DFT results

Compound  Space group  Case  Functional  Result
TiZr8  P6/mmm  -  r²SCAN  formation energy from the elements 0.02 eV/atom
tetragonal pentamolybdenum trisilicide  #140  pH: 7  a Pourbaix diagram (r2SCAN, with tabulated energies of ions and oxides)  ΔG_pbx (pH 7, 0 V) 1.51 eV/atom; atomic fraction lost to dissolution or gas evolution at pH 7 and 0 V (excluding O and H) 38 %; volume ratio of oxygen-containing solid products to the parent phase at pH 7 and 0 V 1.4
Sr2Ag2In  C2/c  -  r²SCAN  Drude plasma energy ħΩ_p 2.90 eV; rms electron group velocity at EF 3.80 ×10⁵ m/s; resistivity–mean free path product (ρλ) 24.6 ×10⁻¹⁶ Ω m²; min. plasma freq. 2.59 eV; plasma frequency along the direction where it is highest 3.28 eV; resistivity–mean free path product along the best axis 20.6 ×10⁻¹⁶ Ω m²
Cs2Mg3GeAs4  C222  -  r2SCAN+rVV10  distance to the convex hull 0.0 meV per atom; E_coh 3.03 eV/atom; density ρ 4.17 g/cm^3
YIrAl  #62  -  r²SCAN  lightness (L*) 75; CIELAB red-green coordinate a* 4; CIE 1976 b* coordinate -6; CIELAB chroma 7
Tl3TaSeS3  #160  -  r2SCAN+rVV10 shifted to the HSE06 gap  RI at 589 nm (polarization ⊥ c) 2.89; n (E ∥ c, λ = 589 nm) 2.95
Zn4In2As3I5  #25  carriers: both  HSE06 with spin-orbit coupling where it matters  average electron effective mass 0.16 m_0
Ca3Al4Si2  #12  -  r²SCAN  reflectance at a wavelength of 450 nm 43 %; reflectance at a wavelength of 550 nm 46 %; reflectance at a wavelength of 633 nm 45 %; reflectance at a wavelength of 650 nm 45 %
WRh2Pt6  #136  -  r²SCAN  incompressibility 282 GPa
Zn2Ga2O5  #160  -  MACE-MPA-0 (machine-learned potential)  min. optical phonon freq. at Γ (imag. as negative) 62.90 1/cm
Ba6Pt2P  #12  -  r2SCAN+rVV10  elastic constant C46 3.7 GPa
In3B4  C2/m  -  r²SCAN  total magnetic moment per atom 0.00 μB/atom